Calculated properties

r²SCAN+rVV10 gives C8H14ClNO (space group #4) a principal component of the electric field gradient at the oxygen site of -14.2 ×10²¹ V/m², an oxygen electric field gradient (EFG) asymmetry parameter of 0.76, a size of the O NMR quadrupolar coupling CQ of 8.79 MHz, an O NQR frequency ν_NQR (highest line) of 2.42 MHz, a principal component of the electric field gradient at the nitrogen site of 2.59 ×10²¹ V/m² and a nitrogen electric field gradient (EFG) asymmetry parameter of 0.49. HSE06+D3(BJ) predicts that CaHgAsCl (space group #166) has a calculated VBM–CBM gap of 0.6 eV. DFT (r2SCAN) predicts that non-crystalline zirconium titanium niobium oxide (Zr0.57Ti0.31Nb0.12O2.06) (remark: a learned potential made the glass) has an εs of 25.327. MS-B86bl gives LuMn2Al5 (space group I4/mmm) a magnetization M of 0.0 μ_B/atom. hybrid DFT (HSE06) predicts that M'-terbium orthotantalate (remark: 4f levels left out) has a calculated smallest direct gap of 6.13 eV and a bandgap calculated with spin–orbit coupling (SOC) of 5.66 eV. Experimentally, TbTaO4 (C2/c) has a band gap of 4.0 eV (optical transmittance). r²SCAN+U+rVV10 gives VOBr (space group Pmmn) an elastic tensor component C44 of 11.8 GPa, an elastic tensor component C55 of 15.4 GPa and an elastic tensor component C66 of 51.0 GPa. DFT (r2SCAN) gives Ca2CuO2Br (space group #166) a calculated smallest direct gap of 3.11 eV. DFT (r2SCAN) predicts that NdAu2Sn (space group P63/mmc) has a theoretical density of 11.75 g/cm³, an energy relative to competing phases of 3 meV/atom and a D(EF) of 0.45 per eV per atom.